Calculated properties

1. BaLi<sub>2</sub>O<sub>7</sub>V<sub>2</sub> (R32): hybrid DFT (HSE06) theoretical smallest direct band-gap energy E<sub>g</sub>,dir 5.13 eV, theoretical fundamental gap including spin–orbit effects 5.10 eV
2. Au<sub>4</sub>InZn<sub>2</sub> (Cmcm): DFT (r2SCAN) ε″ (interband, 3 eV) 5.7, ε″ (interband, 5 eV) 3.9
3. NiScTeO6 (P42nm): r2SCAN+U net spin moment 0.00 μ_B/atom
4. Ag<sub>5</sub>La<sub>2</sub>Mg<sub>5</sub> (Pmmm): DFT (r2SCAN) bulk modulus B 59 GPa
5. Ni<sub>9</sub>SrY<sub>2</sub> (R-3m): DFT (r2SCAN) cell volume per atom 14.5 Å³ per atom
6. Cs<sub>2</sub>O<sub>4</sub>Zn<sub>3</sub> (Ibam): DFT (r2SCAN) electron m* (∥ a) 0.37 mₑ, electron m* (∥ c) 0.38 mₑ, m<sub>e</sub>* along b 0.39 mₑ
7. Al<sub>4</sub>CuRhSc<sub>2</sub> (Amm2): DFT (r2SCAN) ρ × λ (worst axis) 31.7 ×10⁻¹⁶ Ω m²
8. Ag<sub>2</sub>GaInSe<sub>2</sub>Te<sub>2</sub> (C2), holes: r2SCAN + SOC (remark: The undoped crystal's own electrons and holes change the coefficient by 10 μV/K or more up to 10¹⁸ per cm³ at 600 K and up to 10¹⁹ at 900 K, and the second set's often at heavier doping and lower temperature too. Those values, of which some even have their sign reversed, hang on the gap, and on giving electrons and holes the same relaxation time. r2SCAN usually makes a gap too narrow. HSE06 gives these bands a gap of 0.99 eV) S (300 K, doping 1e+18 cm⁻³) 456 uV/K, S (300 K, doping 1e+19 cm⁻³) 274 uV/K, S (300 K, doping 1e+20 cm⁻³) 130 uV/K, S (300 K, doping 1e+21 cm⁻³) 43 uV/K
9. face-centered cubic argon: LDA+SOC theoretical lowest direct bandgap 8.041 eV; vs measured: band gap = 14.2 eV (fcc)
10. Co<sub>3</sub>V (P6<sub>3</sub>/mmc): DFT (r2SCAN) V 3d partial density of states at the Fermi level per eV per V atom 0.29, Co 3d partial density of states at the Fermi level per eV per Co atom 0.82
11. ClEr<sub>2</sub>H<sub>2</sub>I<sub>3</sub> (P3m1): r2SCAN+rVV10 electron DOS mass m<sub>de</sub> 4.1 mₑ, CB effective density of states at 300 K 2e+20 cm^-3, gap to the next-higher conduction band 0.29 eV, effective mass of a hole (m*<sub>h</sub>) 1.3 mₑ, DOS effective mass m*<sub>DOS</sub> (holes) 3.1 mₑ, valence-band effective DOS at 300 K 1.3e+20 cm^-3
12. AgAuBi (F-43m): DFT (r2SCAN) nearest-neighbour Ag–Au distance 2.87 Å, nearest-neighbour Au–Bi distance 2.87 Å
13. MgO<sub>2</sub>Zn (P-4m2): hybrid DFT (HSE06) theoretical lowest direct bandgap 3.442 eV; vs measured: MgO2Zn (alloy, P63mc): band gap = 4.5 eV (film)
14. YSi(001)/Mg<sub>3</sub>P<sub>2</sub>(110) Schottky contact: r2SCAN+rVV10 with HSE06 band edges (remark: this method failed a lab check: a barrier's change between two metals on one substrate) n-type SBH 0.308 eV, p-type SBH 1.92 eV
15. RhYZr (P-62m): DFT (r2SCAN) average atomic basin volume of yttrium from Bader analysis 16.7 Å3, average atomic basin volume of zirconium from Bader analysis 18.1 Å3, average atomic basin volume of rhodium from Bader analysis 31.9 Å3
16. AsB<sub>5</sub>Bi<sub>2</sub>P<sub>2</sub> (C2), P = 10 GPa: DFT (r2SCAN) lowest zone-center optical phonon frequency (negative if imaginary) 126.1 cm⁻¹, average high-frequency dielectric constant 11.57, static refractive index n(0) averaged over directions 3.402